Computed values

At the r²SCAN, harmonic, at constant volume level, Ge7 La1 Rh2 (Cmmm, no. 65) shows a harmonic heat capacity CV at 298 K (r2SCAN) of 237 J/(mol K).
At the r²SCAN+rVV10, harmonic, at constant volume level, Rh3Te4 (C2/m) (element: Te) shows a harmonic heat capacity CV at 298 K (r2SCAN) of 168.0 J/(mol K).
According to r²SCAN, harmonic, at constant volume, Be2 N2 O1 Si1 (I-4m2, no. 119) has a harmonic heat capacity CV at 298 K (r2SCAN) of 75.6 J/(mol K).
According to r²SCAN, harmonic, at constant volume, lead sulphate (PbSO4) (Cmcm, no. 63) (element: Pb) has a harmonic heat capacity CV at 298 K (r2SCAN) of 102.6 J/(mol K). When PbSO4 (anglesite, Pnma) is measured, the heat capacity is 103.21 J/(mol K) (298 K).
At the r²SCAN, harmonic, at constant volume level, Bi1 In1 Li2 S4 (C2/c, no. 15) shows a harmonic heat capacity CV at 298 K (r2SCAN) of 187.2 J/(mol K).
At the r²SCAN+rVV10, harmonic, at constant volume level, Pa3Ir3Sb4 (I-43d) (element: Sb) shows a harmonic heat capacity CV at 298 K (r2SCAN) of 242 J/(mol K).
At the r²SCAN, harmonic, at constant volume level, Ca1 F4 Li2 (I4/mmm, no. 139) shows a harmonic heat capacity CV at 298 K (r2SCAN) of 144.2 J/(mol K).
At the r²SCAN, harmonic, at constant volume level, Au2 In1 Sn3 (Pn-3m, no. 224) shows a harmonic heat capacity CV at 298 K (r2SCAN) of 147.0 J/(mol K).
At the r²SCAN, harmonic, at constant volume level, B2 Be2 Nb1 (I4/mmm, no. 139) shows a harmonic heat capacity CV at 298 K (r2SCAN) of 80.0 J/(mol K).
According to r²SCAN, harmonic, at constant volume, B1 Sn1 Ti2 (R-3m, no. 166) has a harmonic heat capacity CV at 298 K (r2SCAN) of 81.2 J/(mol K).
At the r²SCAN, harmonic, at constant volume level, Al4 Er1 La1 (P6/mmm, no. 191) shows a harmonic heat capacity CV at 298 K (r2SCAN) of 137.4 J/(mol K).
At the r²SCAN, harmonic, at constant volume level, double perovskite Ba2ScSbO6 (element: Sb) shows a harmonic heat capacity CV at 298 K (r2SCAN) of 202 J/(mol K).
According to r²SCAN, harmonic, at constant volume, Heusler Pd2ZrIn has a harmonic heat capacity CV at 298 K (r2SCAN) of 96.8 J/(mol K).
At the r²SCAN, harmonic, at constant volume level, ThGeO4 (I41/amd) (element: Th) shows a harmonic heat capacity CV at 298 K (r2SCAN) of 114.6 J/(mol K).
According to r²SCAN+D4, harmonic, at constant volume, zirconium(IV) chloride (ZrCl4) (C2/m, no. 12) has a harmonic heat capacity CV at 298 K (r2SCAN) of 115.0 J/(mol K). When ZrCl4 (P2/c) is measured, the heat capacity is 119.8 J/(mol K) (298.15 K, evaluated compilation).
At the r²SCAN, harmonic, at constant volume level, NbO (Pm-3m) shows a harmonic heat capacity CV at 298 K (r2SCAN) of 40.0 J/(mol K). As measured, it has a heat capacity of 41.3 J/(mol K) (298.15 K, evaluated compilation).
According to r²SCAN+rVV10, harmonic, at constant volume, RbNaCu2O4 (Pmmn) has a harmonic heat capacity CV at 298 K (r2SCAN) of 156.8 J/(mol K).
According to r²SCAN, harmonic, at constant volume, Ba1 Nb2 O11 P2 (R32, no. 155) has a harmonic heat capacity CV at 298 K (r2SCAN) of 275 J/(mol K).
At the r²SCAN+rVV10, harmonic, at constant volume level, K2 Na1 Sb1 (P42/mmc, no. 131) shows a harmonic heat capacity CV at 298 K (r2SCAN) of 97.6 J/(mol K).
According to r²SCAN, harmonic, at constant volume, zirconium vanadate (ZrV2O7) (R-3, no. 148) has a harmonic heat capacity CV at 298 K (r2SCAN) of 183 J/(mol K).
According to r²SCAN, harmonic, at constant volume, Cl6 Cs2 Ir1 Tl1 (Fm-3m, no. 225) (element: Cs) has a harmonic heat capacity CV at 298 K (r2SCAN) of 238 J/(mol K).
According to r²SCAN, harmonic, at constant volume, Be1 Rh2 Si1 (Fm-3m, no. 225) has a harmonic heat capacity CV at 298 K (r2SCAN) of 86.8 J/(mol K).
According to r²SCAN+rVV10, harmonic, at constant volume, Ba2 Ge2 Se5 (Pnma, no. 62) has a harmonic heat capacity CV at 298 K (r2SCAN) of 216.0 J/(mol K).
At the r²SCAN+rVV10, harmonic, at constant volume level, PdPtHfS6 (P3m1) shows a harmonic heat capacity CV at 298 K (r2SCAN) of 198.9 J/(mol K).